First-principles data

## Pt(100) (Fm-3m)/NaCl(100) (Fm-3m) interface
r2SCAN+rVV10 results
shortest interfacial contact distance: 2.58 Å
interfacial dipole: 2.55 eV

## tetragonal Co2GaGe [P4/mmm]
r2SCAN + SOC results
spin magnetization: 0.36 T

## monoclinic Ba3YU2O9 [Cm]
hybrid DFT (HSE06) results
calculated energy band gap: 2.2 eV

## α-PbO2-type TiO2
DFT (r2SCAN) results
shear modulus of elasticity: 93.7 GPa
tensile modulus: 247 GPa
Poisson's ratio ν: 0.32
density: 4.33 g/cm³
bulk modulus (K): 228 GPa
universal anisotropy: 0.26
experiment: density = 4.33 g/cm³ (columbite TiO2-II), bulk modulus = 258 GPa (powder); TiO2 (phase not stated): Poisson's ratio = 0.28 (polycrystal, 298 K); TiO2 (rutile, P42/mnm): shear modulus = 108.1 GPa (isotropic polycrystalline average), Young's modulus = 290 GPa

## tetragonal LaRh2Al9 [I41/amd]
DFT (r2SCAN) results
absorption cross section per unit volume of a small sphere in water from 400 to 700 nm: 12 μm²/μm³
absorption cross section per unit volume of a small sphere in water from 700 to 1350 nm: 4.1 μm²/μm³

## CaFe4Al8 [I4/mmm], (101) surface, ending in CaFe2Al2 over Al
DFT (r2SCAN) results
electron work function: 3.6 eV

## tetragonal Ta3Mo [P4/nmm]
DFT (r2SCAN) results
avg. Bader vol. (Ta): 17.1 Å³
avg. Bader vol. (Mo): 17.9 Å³

## orthorhombic SrCa(CO3)2 [Pmc21]
DFT (r2SCAN) results
elastic modulus c44: 29.7 GPa
elastic modulus c55: 32.5 GPa
elastic modulus c66: 19.2 GPa

## tetragonal SrCaYBiO6 [P-4n2]
DFT (r2SCAN) results
calculated energy band gap: 2.8 eV

## BaI2(001) (Pnma)/Y2SiO5(20-1) (C2/c) heterojunction
r2SCAN+rVV10 with HSE06 band edges results
valence-band edge of the film above that of the substrate: 1.30 eV
conduction-band edge of the film above that of the substrate: -1.36 eV

## tetragonal V3Fe [P4/mmm]
DFT (r2SCAN) results
reflection dip wavelength λ_dip: 430 nm
reflectance at the dip: 52 %

## BaSiO3(001) (P212121)/PbSb2O6(11-20) (P-31m) heterojunction
r2SCAN+rVV10 with HSE06 band edges results
valence-band edge of the film above that of the substrate: -1.43 eV
conduction-band edge of the film above that of the substrate: 1.81 eV